α-PbF2 (Pnma): calculated and measured properties

Entropy at 300 K
- lab: 110.5 J/(mol K) (standard entropy, orthorhombic)
- lab: 112.97 J/(mol K) (standard entropy, alpha, 298.15 K)
- calculated, r²SCAN: 110.2 J/(K mol PbF2)
- calculated, PET-OMAD-S (machine-learned potential): 112.7 J/(K mol PbF2)
- calculated, GGA-PBEsol: 111 J/(K mol PbF2)

Volume
- lab: 15.91 Å³/atom (diffraction)
- lab: 16.01 Å³/atom (diffraction)
- calculated, PET-OMat-S (machine-learned potential): 16.86 Å³/atom
- calculated, vdW-DF-C09: 15.6 Å³/atom
- calculated, MACE-MPA-0 (machine-learned potential): 16.88 Å³/atom
- calculated, AM05: 16.29 Å³/atom
- calculated, r2SCANh: 15.93 Å³/atom
- calculated, HSE: 16.61 Å³/atom
- calculated, GGA-PBEsol: 15.73 Å³/atom
- calculated, DFT-LDA: 14.84 Å³/atom
- calculated, PBE0: 16.55 Å³/atom
- calculated, optB88-vdW: 16.17 Å³/atom
- calculated, WC: 15.64 Å³/atom
- calculated, r²SCAN: 15.96 Å³/atom
- calculated, r2SCAN+rVV10: 15.56 Å³/atom
- calculated, GGA-PBE: 16.88 Å³/atom

Density
- lab: 8.445 g/cm³ (orthorhombic)
- calculated, r2SCAN+rVV10: 8.72 g/cm³
- calculated, GGA-PBE: 8 g/cm³
- calculated, PBE0: 8.2 g/cm³
- calculated, HSE06+D3: 8.56 g/cm³
- calculated, r2SCANh: 8.52 g/cm³
- calculated, r²SCAN: 8.5 g/cm³
- calculated, HSE: 8.17 g/cm³
- calculated, rev-vdW-DF2: 8.441 g/cm³
- calculated, GGA-PBEsol: 8.617 g/cm³

Formation energy
- lab: -664 kJ/mol, or -2.294 eV/atom (formation enthalpy, orthorhombic)
- lab: -677 kJ/mol, or -2.34 eV/atom (formation enthalpy, orthorhombic)
- calculated, r2SCAN+rVV10: -2.591 eV/atom
- calculated, GGA-PBE: -2.364 eV/atom
- calculated, SevenNet-0 (machine-learned potential): -2.35 eV/atom
- calculated, GGA-PBEsol: -2.349 eV/atom
- calculated, DFT-LDA: -2.512 eV/atom
- calculated, HSE: -2.378 eV/atom
- calculated, PBE0: -2.401 eV/atom
- calculated, rev-vdW-DF2: -2.474 eV/atom
- calculated, r²SCAN: -2.557 eV/atom
- calculated, r2SCANh: -2.56 eV/atom
- calculated, PET-MAD-S 1.6 (machine-learned potential): -2.588 eV/atom
- calculated, HSE06+D3: -2.378 eV/atom